Sr₈P₅Se (I4̄, No. 82) by r²SCAN+rVV10 => free-carrier plasma frequency 1.43 eV, vF,rms 1.94 ×10⁵ m/s, ρ·λ 50.7 ×10⁻¹⁶ Ω m², lowest plasma frequency ωp 1.42 eV, max. plasma freq. 1.47 eV, resistivity–mean free path product along the best axis 48.4 ×10⁻¹⁶ Ω m²
Lu₅Ni₁₉B₆ (P6/mmm, No. 191) by r2SCAN meta-GGA => free-carrier plasma frequency 3.13 eV, vF,rms 3.00 ×10⁵ m/s, ρ·λ 16.4 ×10⁻¹⁶ Ω m², lowest plasma frequency ωp 2.66 eV, max. plasma freq. 3.91 eV, resistivity–mean free path product along the best axis 12.0 ×10⁻¹⁶ Ω m²
Ag₃RuBr₇ (Cm, No. 8) by r²SCAN+rVV10 => free-carrier plasma frequency 0.26 eV, vF,rms 1.06 ×10⁵ m/s, ρ·λ 871 ×10⁻¹⁶ Ω m², lowest plasma frequency ωp 0.16 eV, max. plasma freq. 0.31 eV, resistivity–mean free path product along the best axis 677 ×10⁻¹⁶ Ω m²
6R-TaS₂ by r²SCAN+rVV10 => free-carrier plasma frequency 3.46 eV, vF,rms 3.94 ×10⁵ m/s, ρ·λ 18.1 ×10⁻¹⁶ Ω m², lowest plasma frequency ωp 0.52 eV, max. plasma freq. 4.22 eV, resistivity–mean free path product along the best axis 12.1 ×10⁻¹⁶ Ω m²; vs experimental value: TaS2 (P63/mmc): plasma energy 2.98 eV (roughly, in the basal plane, from the integrated optical conductivity, on a single crystal)
La₃Ni₂Rh₇ (R3̄m, No. 166) by r2SCAN meta-GGA => free-carrier plasma frequency 3.02 eV, vF,rms 2.82 ×10⁵ m/s, ρ·λ 16.5 ×10⁻¹⁶ Ω m², lowest plasma frequency ωp 2.48 eV, max. plasma freq. 3.25 eV, resistivity–mean free path product along the best axis 14.8 ×10⁻¹⁶ Ω m²
Ti₃InO (Imma, No. 74) by r2SCAN meta-GGA => free-carrier plasma frequency 1.76 eV, vF,rms 2.24 ×10⁵ m/s, ρ·λ 38.2 ×10⁻¹⁶ Ω m², lowest plasma frequency ωp 1.04 eV, max. plasma freq. 2.44 eV, resistivity–mean free path product along the best axis 23.2 ×10⁻¹⁶ Ω m²
CsRbTlBi (Imm2) by r²SCAN+rVV10 => free-carrier plasma frequency 0.46 eV, vF,rms 1.72 ×10⁵ m/s, ρ·λ 425 ×10⁻¹⁶ Ω m², lowest plasma frequency ωp 0.31 eV, max. plasma freq. 0.54 eV, resistivity–mean free path product along the best axis 322 ×10⁻¹⁶ Ω m²
NiPdPt (Cmcm) by r2SCAN meta-GGA => free-carrier plasma frequency 5.17 eV, vF,rms 4.21 ×10⁵ m/s, ρ·λ 9.93 ×10⁻¹⁶ Ω m², lowest plasma frequency ωp 4.39 eV, max. plasma freq. 6.33 eV, resistivity–mean free path product along the best axis 6.69 ×10⁻¹⁶ Ω m²
AgAl₄ (I4/mmm, No. 139) by r2SCAN meta-GGA => free-carrier plasma frequency 9.09 eV, vF,rms 12.4 ×10⁵ m/s, ρ·λ 7.75 ×10⁻¹⁶ Ω m², lowest plasma frequency ωp 7.35 eV, max. plasma freq. 9.85 eV, resistivity–mean free path product along the best axis 6.80 ×10⁻¹⁶ Ω m²
Ba5GaI5 (C2/m) by r²SCAN+rVV10 => free-carrier plasma frequency 0.62 eV, vF,rms 1.91 ×10⁵ m/s, ρ·λ 271 ×10⁻¹⁶ Ω m², lowest plasma frequency ωp 0.56 eV, max. plasma freq. 0.67 eV, resistivity–mean free path product along the best axis 229 ×10⁻¹⁶ Ω m²
La₂PdIn (P4/mmm, No. 123) by r2SCAN meta-GGA => free-carrier plasma frequency 3.87 eV, vF,rms 4.43 ×10⁵ m/s, ρ·λ 16.2 ×10⁻¹⁶ Ω m², lowest plasma frequency ωp 3.41 eV, max. plasma freq. 4.08 eV, resistivity–mean free path product along the best axis 14.1 ×10⁻¹⁶ Ω m²
NaMnHfS₄ (Cm, No. 8) by r2SCAN meta-GGA => free-carrier plasma frequency 1.11 eV, vF,rms 2.40 ×10⁵ m/s, ρ·λ 103 ×10⁻¹⁶ Ω m², lowest plasma frequency ωp 0.40 eV, max. plasma freq. 1.33 eV, resistivity–mean free path product along the best axis 71.4 ×10⁻¹⁶ Ω m²
Ti₂Ta₈Ir (C2/m, No. 12) by r2SCAN meta-GGA => free-carrier plasma frequency 4.13 eV, vF,rms 3.24 ×10⁵ m/s, ρ·λ 10.2 ×10⁻¹⁶ Ω m², lowest plasma frequency ωp 3.73 eV, max. plasma freq. 4.71 eV, resistivity–mean free path product along the best axis 8.27 ×10⁻¹⁶ Ω m²
CoNiIr₂ (I4̄m2, No. 119) by r2SCAN meta-GGA => free-carrier plasma frequency 3.27 eV, vF,rms 2.74 ×10⁵ m/s, ρ·λ 13.6 ×10⁻¹⁶ Ω m², lowest plasma frequency ωp 3.02 eV, max. plasma freq. 3.39 eV, resistivity–mean free path product along the best axis 13.1 ×10⁻¹⁶ Ω m²
La₂Ni₄P₃ (I4̄m2, No. 119) by r2SCAN meta-GGA => free-carrier plasma frequency 2.41 eV, vF,rms 3.46 ×10⁵ m/s, ρ·λ 33.0 ×10⁻¹⁶ Ω m², lowest plasma frequency ωp 1.41 eV, max. plasma freq. 2.78 eV, resistivity–mean free path product along the best axis 24.7 ×10⁻¹⁶ Ω m²
CaGa (Pnma, No. 62) by r2SCAN meta-GGA => free-carrier plasma frequency 2.87 eV, vF,rms 3.88 ×10⁵ m/s, ρ·λ 24.4 ×10⁻¹⁶ Ω m², lowest plasma frequency ωp 2.74 eV, max. plasma freq. 2.93 eV, resistivity–mean free path product along the best axis 21.8 ×10⁻¹⁶ Ω m²
Ti3Ga5 (Cmcm) by r2SCAN meta-GGA => free-carrier plasma frequency 2.78 eV, vF,rms 3.22 ×10⁵ m/s, ρ·λ 21.9 ×10⁻¹⁶ Ω m², lowest plasma frequency ωp 2.63 eV, max. plasma freq. 2.90 eV, resistivity–mean free path product along the best axis 21.2 ×10⁻¹⁶ Ω m²
K₂MnCr₂Te₆ (C2/m, No. 12) by r²SCAN+rVV10 => free-carrier plasma frequency 0.76 eV, vF,rms 1.75 ×10⁵ m/s, ρ·λ 171 ×10⁻¹⁶ Ω m², lowest plasma frequency ωp 0.42 eV, max. plasma freq. 0.89 eV, resistivity–mean free path product along the best axis 132 ×10⁻¹⁶ Ω m²
NbMo₅ (Cmmm, No. 65) by r2SCAN meta-GGA => free-carrier plasma frequency 7.40 eV, vF,rms 8.27 ×10⁵ m/s, ρ·λ 7.86 ×10⁻¹⁶ Ω m², lowest plasma frequency ωp 7.29 eV, max. plasma freq. 7.59 eV, resistivity–mean free path product along the best axis 7.65 ×10⁻¹⁶ Ω m²
Sr₂Pt₄CuAl₃ (P4̄m2, No. 115) by r2SCAN meta-GGA => free-carrier plasma frequency 4.59 eV, vF,rms 6.29 ×10⁵ m/s, ρ·λ 15.1 ×10⁻¹⁶ Ω m², lowest plasma frequency ωp 3.24 eV, max. plasma freq. 5.14 eV, resistivity–mean free path product along the best axis 12.1 ×10⁻¹⁶ Ω m²
Mg₂Pd₈P (P4/mmm, No. 123) by r2SCAN meta-GGA => free-carrier plasma frequency 4.51 eV, vF,rms 5.32 ×10⁵ m/s, ρ·λ 14.0 ×10⁻¹⁶ Ω m², lowest plasma frequency ωp 4.37 eV, max. plasma freq. 4.57 eV, resistivity–mean free path product along the best axis 13.8 ×10⁻¹⁶ Ω m²
Ta₄Rh₅In (P4/mmm, No. 123) by r2SCAN meta-GGA => free-carrier plasma frequency 5.83 eV, vF,rms 5.64 ×10⁵ m/s, ρ·λ 8.52 ×10⁻¹⁶ Ω m², lowest plasma frequency ωp 5.19 eV, max. plasma freq. 6.13 eV, resistivity–mean free path product along the best axis 7.56 ×10⁻¹⁶ Ω m²
Nb₄Ge₂CN (P3̄m1, No. 164) by r2SCAN meta-GGA => free-carrier plasma frequency 4.62 eV, vF,rms 5.81 ×10⁵ m/s, ρ·λ 14.3 ×10⁻¹⁶ Ω m², lowest plasma frequency ωp 4.50 eV, max. plasma freq. 4.85 eV, resistivity–mean free path product along the best axis 13.8 ×10⁻¹⁶ Ω m²
Sc₃Pt₄In (Pmma, No. 51) by r2SCAN meta-GGA => free-carrier plasma frequency 5.49 eV, vF,rms 6.67 ×10⁵ m/s, ρ·λ 11.4 ×10⁻¹⁶ Ω m², lowest plasma frequency ωp 4.96 eV, max. plasma freq. 6.32 eV, resistivity–mean free path product along the best axis 8.60 ×10⁻¹⁶ Ω m²